DFT results

At the HSE06 + spin-orbit coupling level, hole transport in Ga4 O15 Sr6 Y2 (space group C2, No. 5) (remark: The holes are so heavy that they may hop rather than move in bands, which the calculation assumes) shows a peak relaxation-time-normalized power factor at 300 K of 5.6 ×10¹⁰ W/(m K² s). At the HSE06 + spin-orbit coupling level, hole transport in Bi2 Ge1 O5 (space group C2/c, No. 15) (remark: The holes are so heavy that they may hop rather than move in bands, which the calculation assumes) shows a thermoelectric power (TEP) at 900 K with doping of 1e+18 per cubic centimetre of 820 μV K⁻¹, a thermoelectric power (TEP) at 900 K with doping of 1e+19 per cubic centimetre of 622 μV K⁻¹, a thermoelectric power (TEP) at 900 K with doping of 1e+20 per cubic centimetre of 424 μV K⁻¹ and a thermoelectric power (TEP) at 900 K with doping of 1e+21 per cubic centimetre of 224 μV K⁻¹. According to r2SCAN shifted to the HSE06 gap, Na1 Np1 O8 W2 (space group I-4, No. 82) has a long-wavelength refractive index of 2.11, an ion-clamped dielectric constant of 4.46, a n at 589 nm of 2.26, a double refraction at long wavelengths of 0.070, a birefringence at 589 nm of 0.120 and a direct absorption onset at α = 1 μm⁻¹ of 2.49 eV. According to r2SCAN+rVV10 with HSE06 band edges, Ir2Si(010)/GaSb(110) (remark: this method failed a lab check: a barrier's change between two metals on one substrate) has an n-type SBH of 0.200 eV and a p-type SBH of 0.414 eV. According to r2SCAN, C1 In1 Nb2 (space group P-3m1, No. 164) has a magnetic moment per atom of 0.0 μB per atom. According to r2SCAN + spin-orbit coupling, Ag2 Ge1 Hg1 Se2 Te2 (space group Fmm2, No. 42) (remark: The undoped crystal's own electrons and holes change the coefficient by 10 μV/K or more up to 10¹⁹ per cm³ at 300 K, up to 10²⁰ at 600 K and up to 10²⁰ at 900 K, and the second set's often at heavier doping and lower temperature too. Those values, of which some even have their sign reversed, hang on the overlap, and on giving electrons and holes the same relaxation time. r2SCAN can close a real gap. HSE06 gives these bands a gap of 0.20 eV) has a ratio of electrical conductivity to relaxation time at 300 K without doping of 0.82 ×10¹⁸ per Ω m s, a ratio of electrical conductivity to relaxation time at 600 K without doping of 2.8 ×10¹⁸ per Ω m s and a ratio of electrical conductivity to relaxation time at 900 K without doping of 6.0 ×10¹⁸ per Ω m s. At the PBEsol+SOC level, Co2 Fe1 Ir4 Mn1 (space group Pmmm, No. 47) (1:1 superlattice) shows a magnetic moment per atom of 0.6 μB per atom. As measured, Zn(NO3)2·2H2O (P21/c) has a volume of 9.81 Å³/atom (diffraction). At the r2SCAN+rVV10 level, Zn(NO3)2·2H2O (space group P2_1/c, No. 14) shows a volume per atom of 9 A^3/atom. At the r2SCAN+U level, F4 Mn3 O2 (space group P-1, No. 2) shows an E_above_hull of 46 meV atom⁻¹ and a theoretical density of 4.32 g cm⁻³. According to r2SCAN, C1 Ge2 N1 Zr4 (space group P-3m1, No. 164) has an ε2^inter(0.5 eV) of 48, an ε2^inter(0.75 eV) of 34, an ε2^inter(1 eV) of 26, an ε2^inter(1.25 eV) of 21, an ε2^inter(1.5 eV) of 19 and an ε2^inter(2 eV) of 17. At the r2SCAN level, F11 Y1 Zr2 (space group Ibam, No. 72) shows a root-mean-square displacement of Y along one axis at 298 K of 0.067 Å, a root-mean-square displacement of Zr along one axis at 298 K of 0.064 Å and a root-mean-square displacement of F along one axis at 298 K of 0.133 Å. At the r2SCAN level, Ba1 La3 (space group R-3m, No. 166) shows an electric field gradient Vzz at Ba of -13.6 ×10²¹ V/m², a Ba NQCC (absolute value) of 77.8 MHz and a highest pure quadrupole resonance frequency of barium of 38.9 MHz.